Within r2SCAN, YZr3 (Pmmn, No. 59) is found to have a V/N of 25.4 Å³/atom.
Within HSE06, HgPbSe2 (P-4m2) is found to have a V/N of 34.6 Å³/atom.
Within PBEsol, R-Nb2O5 (C2/m) (+2% biaxial strain in the (010) plane) is found to have a V/N of 14.2 Å³/atom. When unstrained Nb2O5 (C2/m) is measured, the volume is 14.64 Å³/atom (diffraction).
CaAu2Si2 (I4/mmm) was studied in r2SCAN+rVV10, where its V/N equals 18.7 Å³/atom. In the lab, it shows a volume of 18.70 Å³/atom (diffraction).
CrV(BO3)2 (R-3) was studied in r2SCAN+U, where its V/N equals 8.8 Å³/atom.
Within r2SCAN, Cu3SiO3 (Pmc21) is found to have a V/N of 13.3 Å³/atom.
Au2ZrOSe4 (P21/m) was studied in r2SCAN+rVV10, where its V/N equals 22.2 Å³/atom.
NaGaCl3 (P21/c, No. 14) was studied in r2SCAN+rVV10, where its V/N equals 26.1 Å³/atom.